Nd-Mn-Sn compound NdMn$_6$Sn$_6$ in #71
functional: DFT (r2SCAN)
net non-4f magnetic moment: 2.24 μB per formula unit
magnetization excluding 4f moments: 0.10 T
spin polarization P at E$_F$ (%, excl. 4f moments): -8

AuSbTe in #15
functional: r2SCAN+D3(BJ)-ATM
calculated largest energy gap near the Fermi level: 0.583 eV
calculated energy gap between occupied and unoccupied states: 0.583 eV

ZnCu$_2$Sr$_2$O$_2$Se$_2$ in #139, p-type carriers
functional: HSE06+SOC
maximum S²σ/τ at room temperature: 8.7 ×10¹⁰ W/(m K² s)
maximum S²σ/τ at 600 K: 25 ×10¹⁰ W/(m K² s)
maximum S²σ/τ at 900 K: 42 ×10¹⁰ W/(m K² s)

RbNdMo2O8 in Pbcn
functional: DFT (r2SCAN)
bulk-to-shear modulus ratio: 2.03
P-wave velocity V$_P$: 3.42 km/s
transverse elastic wave velocity v$_t$: 1.87 km/s
average acoustic velocity: 2.08 km/s
Debye temperature: 241 K
minimal lattice thermal conductivity (k$_{min}$): 0.60 W m⁻¹ K⁻¹

C$_{10}$H$_{12}$O$_3$N$_2$ in #1
functional: r2SCAN+rVV10
hull distance: 319 meV atom⁻¹
crystal binding energy relative to isolated atoms: 4.71 eV/atom
volumetric mass density: 1.31 g/cm^3

lithium actinium plutonium selenide Li$_2$AcPuSe$_4$ in #10
functional: r2SCAN+rVV10 shifted to the HSE06 gap
n(0): 2.36
electronic dielectric constant: 5.56
refractive index at 589 nm: 2.50
birefringence in the long-wavelength limit: 0.146
Δn(589 nm): 0.224
E$_{onset}$ (direct absorption, α = 1/μm): 2.58 eV

bismuth indium sulfide Bi$_3$In$_3$S$_8$ in #166
functional: HSE06+SOC
σ/τ at zero doping and T = 300 K: 170 ×10¹⁸ per Ω m s
σ/τ at zero doping and T = 600 K: 170 ×10¹⁸ per Ω m s
σ/τ at zero doping and T = 900 K: 170 ×10¹⁸ per Ω m s

LaPaV2O8 in I-4
functional: DFT (r2SCAN)
300 K effective density of valence-band states N$_V$: 5e+20 cm⁻³
VB1–VB2 splitting in the spin channel of the VBM: 0.48 eV
energy offset to the valence-band maximum of the other spin channel: 2.77 eV

D022 Pt$_3$V
functional: DFT (PBEsol)
calculated energy gap: 0.0 eV

Y3Ni4Al2 in C2/m, (100) surface, ending in half a plane of Y over Ni
functional: DFT (r2SCAN)
perpendicular relaxation of the outermost yttrium atoms away from the slab's central plane: -0.36 Å

terbium orthovanadate in #141
functional: MS2
elastic tensor component C$_{33}$: 318 GPa
elastic tensor component C$_{44}$: 45.7 GPa
elastic tensor component C$_{66}$: 17.1 GPa
experiment: C66 13.1 GPa

Ga$_2$In$_3$AsSb$_4$ in #160
functional: PET-MAD-S 1.6 (machine-learned potential)
softest optical mode frequency at q = 0 (negative if unstable): 29.02 cm⁻¹

La-Ga-Al compound La$_6$Ga$_2$Al in #71
functional: DFT (r2SCAN)
4p orbital population per Ga atom (occupied states): 2.1
Ga 4p-band center vs. E$_F$ (occupied states): -1.22 eV
3p orbital population per Al atom (occupied states): 2.2
Al 3p-band center vs. E$_F$ (occupied states): -1.22 eV

Pd2AuTe6 in #162, point defect H_{i}^0, 27 atoms per supercell, pure elements as reference
functional: DFT (LDA)
remark: doubtful: it includes the strain energy of another functional's geometry
energy of formation: 0.4 eV

Y-Ni-Zn compound YNi$_4$Zn in #65
functional: DFT (r2SCAN)
remark: metallic, and in good metals electrons carry most of the heat
bulk-to-shear modulus ratio: 2.19
P-wave velocity V$_P$: 5.55 km/s
transverse elastic wave velocity v$_t$: 2.96 km/s
average acoustic velocity: 3.31 km/s
Debye temperature: 411 K
minimal lattice thermal conductivity (k$_{min}$): 1.1 W m⁻¹ K⁻¹

gallium aluminum telluride GaAl$_2$Te$_3$ in #12
functional: r2SCAN+rVV10
electron effective mass m$_e$* at 3° from the (001) normal: 0.36 m₀
effective electron mass in the b direction: 0.46 m₀
effective mass m$_n$* for electrons 3° away from the a axis: 0.70 m₀